Within TM, cubic mercury telluride (space group F-43m, no. 216) (pressure: 6 GPa) is found to have an atomic volume of 31 Å³ per atom. As measured, HgTe (F-43m) at ambient pressure has a volume of 33.85 Å³/atom (diffraction).
ordered Mg0.2Zn0.8O (space group Cmc21, no. 36) was studied in r2SCAN, averaged at 300 K, over all directions, where its average hole effective mass equals 2.53 m0.
Y6CP2Se3 (space group C2/m, no. 12) was studied in r2SCAN, where its Y 4d PDOS at EF (states/eV/Y atom) equals 0.51, its C 2p PDOS at EF (states/eV/C atom) equals 0.072, its P 3p PDOS at EF (states/eV/P atom) equals 0.069 and its Se 4p PDOS at EF (states/eV/Se atom) equals 0.069.
LaYO2Se (space group P21/m) (at 300 K) was studied in r2SCAN, where its 50% thermal conductivity accumulation frequency equals 58 cm⁻¹ and its 90% thermal conductivity accumulation frequency equals 209 cm⁻¹.
The (10-1) surface of CaY2Se2S2 (space group P2/m) (ending in half a plane of YS2 over Se, from the bulk band edges) was studied in HSE06, where its E_vac − E_VBM equals 6.5 eV.
Within r2SCAN with HSE06 band edges, N_O in Sr2CuO2Br (space group R-3m, no. 166) is found to have an emission bandwidth at 300 K for hole capture by a center of charge -1 of 0.43 eV.
Sn2TeSe (space group R-3m) was studied in r2SCAN+rVV10, where its calculated bandgap equals 0.0 eV.
C5H5O3N (space group P-1, no. 2) was studied in r2SCAN+rVV10 shifted to the HSE06 gap, where its photon energy at which the direct absorption coefficient reaches 1 μm⁻¹ equals 4.70 eV, its calculated blueshift of the absorption onset from the bandgap equals 0.14 eV, its photon energy at which the direct absorption coefficient reaches 10 μm⁻¹ equals 4.75 eV, its direct absorption coefficient at 589 nm equals 0.00 per μm and its ideal solar cell efficiency for a 0.5 μm thick absorber with direct absorption only equals 0.0 %.
Within OFR2, ordered Ba3In0.5Ga0.5O5 (space group I-42m, no. 121) (+3% equibiaxial strain in (001)) is found to have a calculated bandgap of 0.0 eV.
Within r2SCANh, Ge23SiO48 (space group C2, no. 5) is found to have a calculated bandgap of 5.3 eV.
Er2P3N7 (space group P-421m, no. 113) was studied in r2SCAN shifted to the HSE06 gap, where its ordinary refractive index at 589 nm equals 2.16 and its refractive index at 589 nm for light polarized along c equals 2.25.
K4CdAs2 (space group R-3m, no. 166) was studied in HSE06, where its θD^el equals 171.6 K.